* ordered Rb0.5Na0.5Mg0.25Zn0.75As [Fmm2]: DFT-HSE06 unit-cell parameter a 8.552 Å, lattice parameter b 8.621 Å, unit-cell parameter c 16.64 Å, crystal density 3.991 g cm⁻³, nearest-neighbor distance averaged over all atoms 2.810 Å, minimum distance from Na to its nearest neighbors 3.054 Å
* Br2Cl2Zr [P2/c]: DFT-HSE06 theoretical band gap E_g 4.1 eV
* KO6RhSr3 [R-3c]: DFT-r2SCAN theoretical band gap E_g 0.2 eV
* CaCdF6Sr [P-3m1], Al incorporated on the Ca sublattice: a hydrogen-like model (on r²SCAN's band mass) (remark: a hydrogen-like estimate) ionisation energy of the Al donor (E_CBM − E_D) from HSE06 0.18 eV, HSE06 ionization energy of the deepest defect level, measured from the nearer band edge 0.18 eV
* BiPtTe [P213]: r²SCAN+rVV10 minimum Pt–Te interatomic distance 2.74 Å, minimum Bi–Pt interatomic distance 2.79 Å
* IrO6SrTi [P312], at 300 K: DFT-r2SCAN lattice thermal conductivity κ_L of an individual 100 nm crystallite along the a axis 3.2 W/(m K), lattice thermal conductivity along the b axis within a single 100 nm grain 3.2 W/(m K), intragrain lattice thermal conductivity along c for a grain size of 100 nm 1.9 W/(m K)
* AgAl12Mg16 [Cm]: DFT-r2SCAN smallest aluminum–aluminum separation d_min 2.66 Å, minimum Ag–Al interatomic distance 2.71 Å, minimum Mg–Al interatomic distance 2.84 Å, smallest magnesium–magnesium separation d_min 3.01 Å
* CsTl2OsCl8 [P2/m]: r²SCAN+rVV10 formation energy relative to the convex hull 97 meV atom⁻¹, cohesive energy E_c 3.18 eV atom⁻¹, crystal density 4.71 g cm⁻³, ΔH_f (incl. SOC) -1.110 eV atom⁻¹
* Ag3Yb5 [I4/mcm]: DFT-r2SCAN formation enthalpy -0.3 eV atom⁻¹
* tulameenite (CuFePt2): DFT-HSE06 magnetic moment per atom 1.0 Bohr magnetons per atom
* Ca4SbAs [P4/mmm]: PET-OMat-S (machine-learned potential) minimum optical phonon frequency ω_min at the Γ point (imaginary modes negative) 93.59 1/cm
* Br6K2RbU [R3]: r²SCAN+U site-projected magnetic moment of U 2.79 μB
* Heusler AlHfPd2: DFT-r2SCAN (remark: metallic, and in good metals electrons carry most of the heat) B/G 7.54, longitudinal wave speed c_L 4.32 km s⁻¹, shear wave velocity 1.45 km s⁻¹, mean sound speed 1.65 km s⁻¹, Debye temperature (Θ_D) 194 K, κ_min 0.63 W/(m K); vs observed: Debye temperature 177 K (cubic Heusler, calorimetric, heat capacity)
* CsErO7P2 [P21/c], at 300 K: DFT-r2SCAN lattice thermal conductivity κ_L of an individual 100 nm crystallite along the a axis 0.76 W/(m K), lattice thermal conductivity along the b axis within a single 100 nm grain 0.68 W/(m K)
* ordered Ga0.25Al0.75As0.25Sb0.75 [R3m]: DFT-HSE06 formation enthalpy -0.3 eV atom⁻¹
* B2Co2Dy [I4/mmm]: DFT-r2SCAN minimum Co–B interatomic distance 1.98 Å, minimum Dy–B interatomic distance 2.88 Å